First-principles data

compound & symmetry & case & theory & remark & result & observed \\
\hline
LaYNCl3 & P21/m & - & HSE & - & mean atomic volume 24.5 A^3/atom & - \\
CaAlSiH & P3m1 & -3% biaxial strain in the (0001) plane & revPBE+D3(BJ) & - & hole effective mass (harmonic mean over directions) 0.293 m0; E$_{strained}$ − E$_{unstrained}$ 19.25 meV/atom; avg. in-plane stress (+ = tension) -6.567 GPa & - \\
CuAlP$_2$S$_6$ & #163 & - & r2SCAN+rVV10 & - & ρ 3.00 g/cm^3; cohesion energy 3.87 eV per atom & - \\
LiSb$_2$ & #127 & - & r2SCAN, for the best-conducting or the mean polarisation & - & energy ħω_pl of the lowest plasma resonance (highest-conductivity or mean polarisation) 4.54 eV & - \\
Rb$_2$CrSe$_2$ & #71 & - & r2SCAN+rVV10 & - & magnetic moment per atom 0.00 μ_B/atom & - \\
LuSF & #129 & - & r²SCAN & - & ρ 8.17 g/cm^3; formation energy with respect to competing phases 23 meV/atom; cohesion energy 5.94 eV per atom & LuSF (hexagonal β, P63/mmc): density = 6.73 g/cm³ (X-ray density) \\
GdNb$_2$B$_6$ & #191 & - & r²SCAN & - & maximum local magnetic moment 6.98 μB; net magnetization 0.00 T; absolute DOS spin polarization at E$_F$ 0.0 %; energy change from FM to the most stable non-FM ordering -2 meV per magnetic atom & - \\
zinc oxide (ZnO) & #216 & P = 8 GPa & PET-MAD-S 1.6+D3(BJ) (machine-learned potential) & - & mean atomic volume 11.1 A^3/atom & ZnO (P63mc) at ambient pressure: volume = 11.90 Å³/atom (293 K, diffraction) \\
tetragonal SiS2 & I-42d & - & GGA-PBEsol & without LO-TO splitting & highest-frequency Γ mode without LO–TO splitting 541 1/cm & SiS2 (bulk chain structure of edge-sharing tetrahedra, Ibam): highest zone-centre phonon = 630 cm⁻¹ (Raman) \\
KNi$_2$GeP & #11 & - & r²SCAN & - & formation energy -0.41 eV per atom & - \\
LiCu2P2 & I4/mmm & - & r²SCAN & - & phonon-limited resistivity at room temperature along the most conductive direction (r2SCAN) 8.52 μΩ·cm & - \\
Li$_2$Hg$_2$GeTe$_5$ & #1 & - & r²SCAN & - & mean atomic volume 32.3 A^3/atom & - \\
CsW4S8 & P-1 & - & r2SCAN+rVV10 & - & ρ 5.86 g/cm^3; formation energy with respect to competing phases 46 meV/atom & - \\
AgTaCl$_7$ & #2 & - & r²SCAN & - & calculated band gap 0.56 eV & - \\
Sr in Al27Ga6In3N36 & - & - & VASP (PBE+U) & - & trap level above the valence band edge 1.248 eV; log10(h⁺ capture coeff.) -8.59 cm³/s; deep-level transient spectroscopy (DLTS) peak temperature 617 K; radiative C$_n$ 0.0446 10⁻¹³ cm³/s & - \\
LuCuSi & P63mc & - & r²SCAN & - & magnetic moment per atom 0.00 μ_B/atom & - \\